With r2SCAN, we obtain for orthorhombic LaCuAuGaGe (space group Imm2) (3 + 3 superlattice) a volume of 19.6 Å³ per atom.

Calculations on monoclinic BaSr5 (space group C2/m) with r2SCAN yield a volume of 57.9 Å³ per atom.

With r2SCAN, we obtain for tetragonal ZrNbRu2 (space group P4/mmm) a volume of 16.5 Å³ per atom.

With PBEsol, we obtain for hexagonal ZrAuMg4 (space group P6/mmm) a volume of 19.6 Å³ per atom.

With rVV10, we obtain for V2MoSe6 (space group P1) (P1 order) a volume of 21.2 Å³ per atom.

With TM, we obtain for Y2ScInN4 (space group Cmmm) (-1.2% biaxial strain in the (001) plane) a volume of 13.2 Å³ per atom.

With N12, we obtain for Pd2InAl (space group P4/mmm) a volume of 15.8 Å³ per atom.

With r2SCAN+rVV10, we obtain for trigonal RbInGa2I8 (space group P-3) a volume of 43.7 Å³ per atom.

Calculations on tetragonal BaO (space group P42/mnm) with PET-OMAD-S (machine-learned potential) yield a volume of 26.8 Å³ per atom.

With r2SCAN, we obtain for hexagonal CaTaB4 (space group P6/mmm) a volume of 10.4 Å³ per atom.

Calculations on CdCrF6 (space group R-3) with r2SCAN+rVV10 yield a volume of 12.7 Å³ per atom. Measurements on CdCrF6 (R-3) find a volume of 13.42 Å³/atom (diffraction).

With r2SCAN, we obtain for triclinic AgOF (space group P-1) a volume of 15.0 Å³ per atom.

With r2SCAN+D3(BJ), we obtain for monoclinic BiAsTe2S (space group P2/m) a volume of 29.0 Å³ per atom.

Calculations on rhombohedral KPbSeI (space group R3m) with PET-MAD-S 1.6 (machine-learned potential) yield a volume of 36.2 Å³ per atom.

Calculations on orthorhombic PtTe5 (space group Cmmm) with optPBE-vdW yield a volume of 31.3 Å³ per atom.

With HSE06+D3(BJ), we obtain for TaNb5C3S6 (space group Cm) a volume of 14.8 Å³ per atom.